1. Y2In/Si(111) Schottky junction: r²SCAN with HSE06 band edges (remark: this method failed its lab check) φBn 0.29 eV, φBp 0.83 eV
2. trigonal Na2Al2O(BO3)2 in P-31c: r²SCAN shifted to the HSE06 gap no(589 nm) 1.56, refractive index along the c axis at 589 nm 1.50
3. hexagonal Sr3SbN in P6_3/mmc: r²SCAN+rVV10 Sr–N nearest-neighbor distance 2.50 Å, Sr–Sb nearest-neighbor distance 3.60 Å
4. monoclinic Ni2P5O15 in P2/c, at 600 K: r²SCAN+U median free path ℓ of the phonons that carry heat 3.7 nm, median vg of heat-carrying phonons 2.5 km/s, median τ of heat-carrying phonons 1.6 ps
5. orthorhombic Ba5TaN5 in Pbcm: r²SCAN hole effective mass along c 2.1 m0, hole mass along the a-axis 4.2 m0, b-axis hole mass mh,b 18 m0
6. Tl2PtI4 in P4/mmm: r²SCAN+rVV10 theoretical lowest direct energy gap with spin–orbit effects 1.05 eV
7. hexagonal Nb4SnC2P in P-6m2: r²SCAN occupation n_2p per C atom 3.2, centroid of the occupied C 2p PDOS (EF = 0) -4.70 eV, occupation n_3p per P atom 3.6, centroid of the occupied P 3p PDOS (EF = 0) -4.19 eV
8. monoclinic Mn2Au5 in C2/m, spins ferromagnetic: GGA-PBEsol volume per atom 16.4 Å^3/atom; vs expt.: Mn2Au5 (C2/m): volume 16.67 Å³/atom (diffraction)
9. tetragonal ThGeSe in I4/mmm: r²SCAN + spin-orbit coupling (remark: The undoped crystal's own electrons and holes change the coefficient by 10 μV/K or more up to 10²¹ per cm³ at 300 K, up to 10²¹ at 600 K and up to 10²¹ at 900 K, and the second set's often at heavier doping and lower temperature too. Those values hang on the overlap, and on giving electrons and holes the same relaxation time. r2SCAN can close a real gap) Seebeck coefficient S of the undoped material at 300 K 46 uV/K, Seebeck coefficient S of the undoped material at 600 K 56 uV/K
10. orthorhombic Sc2ZnSb in Amm2: r²SCAN average interband ε₂ between 800 and 2500 nm 21
11. SrAg in Pnma, (201) surface: r²SCAN vacuum work function 2.39 eV
12. tetragonal Tl2NbO3F in I4mm: r²SCAN+rVV10 ΔE_hull 0.0 meV atom⁻¹, cohesive energy Ec 5.22 eV/atom, density 8.15 g/cc, ΔEf with SOC -2.182 eV/atom